With HSEsol, we obtain for Pb3TiSn2O9 (space group P3m1, No. 156) a calculated maximum bandgap in the neighbourhood of the Fermi energy of 3.787 eV and a calculated HOMO-LUMO gap of 3.787 eV.
With hybrid DFT (HSE06), we obtain for S substituting for N in LiMgBN2 (space group I-4m2) (1 in 18) a calculated maximum bandgap in the neighbourhood of the Fermi energy of 3.483 eV and a calculated HOMO-LUMO gap of 0.000 eV.
Calculations on Cr substituting for Cu in AgCu2BiF8 (space group I422) (1 in 4) with HISS (remark: doubtful) yield a calculated maximum bandgap in the neighbourhood of the Fermi energy of 3.112 eV.
Calculations on ordered BaSe0.5Te0.5 (space group P4/mmm, No. 123) with hybrid DFT (HSE06) yield a calculated maximum bandgap in the neighbourhood of the Fermi energy of 2.483 eV and a calculated HOMO-LUMO gap of 2.483 eV.
With HSEsol, we obtain for WAlO4 (space group C2/m) a calculated maximum bandgap in the neighbourhood of the Fermi energy of 2.323 eV and a calculated HOMO-LUMO gap of 2.323 eV.
With HSE06+D3(BJ), we obtain for Bi substituting for Pt (site 2 of 2) in HfPt3S8 (space group C2/m) (1 in 9) (remark: doubtful: a hybrid seldom loses a moment, so this one has probably kept a false state from its start) a calculated maximum bandgap in the neighbourhood of the Fermi energy of 0.697 eV, a calculated HOMO-LUMO gap of 0.000 eV, a total spin moment per cell of 0.000 Bohr magnetons and a maximum spin magnetic moment on a single atom of 0.000 Bohr magnetons.
Calculations on Zn incorporated on the Au sublattice in NaAuC2 (space group P4/mmm, No. 123) (1 in 16) with hybrid DFT (HSE06) yield a calculated maximum bandgap in the neighbourhood of the Fermi energy of 1.924 eV and a calculated HOMO-LUMO gap of 0.000 eV.
Calculations on Pb incorporated on the In sublattice in NaMg2InSe4 (space group I-42m, No. 121) (1 in 5) with hybrid DFT (HSE06) yield a calculated maximum bandgap in the neighbourhood of the Fermi energy of 1.171 eV, a calculated HOMO-LUMO gap of 0.707 eV, a total spin moment per cell of 1 Bohr magnetons and a maximum spin magnetic moment on a single atom of 0.149 Bohr magnetons.
With hybrid DFT (HSE06), we obtain for a neutral He interstitial in K3Cu3P2 (space group R-3m) (32-atom cell) a calculated maximum bandgap in the neighbourhood of the Fermi energy of 2.094 eV and a calculated HOMO-LUMO gap of 2.094 eV.
With HSEsol, we obtain for a neutral O vacancy (4-fold site) in RbGaHf2O6 (space group P4/mmm) (30-atom cell) a calculated maximum bandgap in the neighbourhood of the Fermi energy of 3.757 eV and a calculated HOMO-LUMO gap of 3.757 eV.
Calculations on S incorporated on the O sublattice (site 1 of 2) in jimboite (Mn3B2O6) (1 in 24) with hybrid DFT (HSE06) (remark: not the ground state) yield a calculated maximum bandgap in the neighbourhood of the Fermi energy of 3.299 eV, a calculated HOMO-LUMO gap of 3.299 eV, a total spin moment per cell of 60 Bohr magnetons and a maximum spin magnetic moment on a single atom of 4.470 Bohr magnetons.
With MVS, we obtain for Sr2SnI6 (space group R-3m, No. 166) a calculated maximum bandgap in the neighbourhood of the Fermi energy of 2.425 eV and a calculated HOMO-LUMO gap of 2.425 eV.
Experiment gives Ga2AlN3 (alloy, P63mc) a band gap of 4.09 eV (film, photoluminescence peak). Calculations on a neutral Ga antisite on the Al site in Ga2AlN3 (space group C2221, No. 20) (48-atom cell) with evGW@r²SCAN yield a calculated maximum bandgap in the neighbourhood of the Fermi energy of 4.170 eV and a calculated HOMO-LUMO gap of 4.170 eV.
In experiments on undoped Nb2O5 (phase not stated), the band gap is 3.4 eV (approximate). With HISS, we obtain for Ni incorporated on the Nb sublattice in niobium(V) oxide (space group P-1, No. 2) (1 in 8) (remark: doubtful) a calculated maximum bandgap in the neighbourhood of the Fermi energy of 1.494 eV.
Calculations on pyrite-type SiN2 with MS-PBEl yield a calculated maximum bandgap in the neighbourhood of the Fermi energy of 5.787 eV and a calculated HOMO-LUMO gap of 5.787 eV.
Calculations on Br incorporated on the C sublattice in AgNCO (space group P21/m, No. 11) (1 in 8) with hybrid DFT (HSE06) yield a calculated maximum bandgap in the neighbourhood of the Fermi energy of 2.218 eV, a calculated HOMO-LUMO gap of 1.363 eV, a total spin moment per cell of 1 Bohr magnetons and a maximum spin magnetic moment on a single atom of 0.379 Bohr magnetons.
Measurements on SiC (R3m) find a band gap of 3.0 eV (15R, indirect). With hybrid DFT (HSE06), we obtain for 15R-silicon carbide a calculated maximum bandgap in the neighbourhood of the Fermi energy of 2.857 eV and a calculated HOMO-LUMO gap of 2.857 eV.
With DFT (PBEsol), we obtain for Cu incorporated on the Zn sublattice (6-fold site) in ordered Mg0.5Zn1.5SnO4 (space group Imm2, No. 44) (1 in 6) a calculated maximum bandgap in the neighbourhood of the Fermi energy of 0.249 eV and a calculated HOMO-LUMO gap of 0.249 eV.
With mTASK, we obtain for S incorporated on the As sublattice in B3As2Sb (space group I-4m2, No. 119) (1 in 10) a calculated maximum bandgap in the neighbourhood of the Fermi energy of 1.052 eV and a calculated HOMO-LUMO gap of 0.000 eV.
With hybrid DFT (HSE06), we obtain for a neutral H monovacancy in Y2SSeH2 (space group P-3m1, No. 164) (54-atom cell) a calculated maximum bandgap in the neighbourhood of the Fermi energy of 1.746 eV, a calculated HOMO-LUMO gap of 0.915 eV, a total spin moment per cell of 1 Bohr magnetons and a maximum spin magnetic moment on a single atom of 0.069 Bohr magnetons.
With SG4, we obtain for ordered Cd0.5Hg0.25Zn0.25Te (space group Pm, No. 6) a calculated maximum bandgap in the neighbourhood of the Fermi energy of 0.298 eV and a calculated HOMO-LUMO gap of 0.298 eV.
Calculations on Al substituting for Tl in PdTl2Cl6 (space group Fm-3m) (1 in 8) with PBE0 yield a calculated maximum bandgap in the neighbourhood of the Fermi energy of 2.563 eV and a calculated HOMO-LUMO gap of 2.563 eV.
Experimentally, Li2Ti6O13 (C2/m) has a band gap of 3.52 eV (powder). With hybrid DFT (HSE06), we obtain for Li2Ti6O13 (space group C2/m) a calculated maximum bandgap in the neighbourhood of the Fermi energy of 4.648 eV and a calculated HOMO-LUMO gap of 4.648 eV.
With AM05, we obtain for a neutral Ga-on-In antisite in InGa2Al5N8 (space group P3m1) (64-atom cell) a calculated maximum bandgap in the neighbourhood of the Fermi energy of 1.880 eV and a calculated HOMO-LUMO gap of 1.880 eV.